rhombohedral Ni₃Co₃S₈ (R3̄m, No. 166) by r²SCAN -> incompressibility 133 GPa
HfTiVN3 (P3m1) by HISS -> atomic volume 10.1 Å^3/atom
rhombohedral CsK₄CuSb₂ (R3̄m, No. 166) by r²SCAN+rVV10 -> ⟨q_Bader⟩(Cs) 0.63 e, ⟨q_Bader⟩(K) 0.73 e, ⟨q_Bader⟩(Cu) -0.41 e, ⟨q_Bader⟩(Sb) -1.58 e
orthorhombic Ag₃Sn (Pmm2, No. 25) by r²SCAN -> V_zz(Sn) -5.85 ×10²¹ V/m², asymmetry parameter of the electric field gradient at Sn 0.99
hexagonal TaBeB (P6̄m2, No. 187), plane: (0 0 1), along: 1 0 0 by r²SCAN -> ideal shear strength on the (001) plane along the a axis 51.2 GPa, shear strain corresponding to the ideal shear strength 30 %
orthorhombic Ba₄PdZn₃ (Pmm2, No. 25) by r²SCAN -> a-axis plasma energy 3.0 eV, ħω_p,b 3.0 eV, c-axis plasma frequency 1.4 eV
ZnInGaO4 (R3m) by r²SCAN, at 300 K with vibrations -> mean atomic volume at T = 300 K (r²SCAN, lattice vibrations included) 11.76 Å^3/atom
MgAl₂O₄ spinel by r²SCAN0 -> electronic contribution to the dielectric constant 2.77, minimum optical phonon frequency at q = 0 274 cm⁻¹, frequency of the highest optical mode at the Γ point (LO–TO splitting included) 883 cm⁻¹ [lab value: electronic permittivity 2.77 (300 K, infrared reflectance)]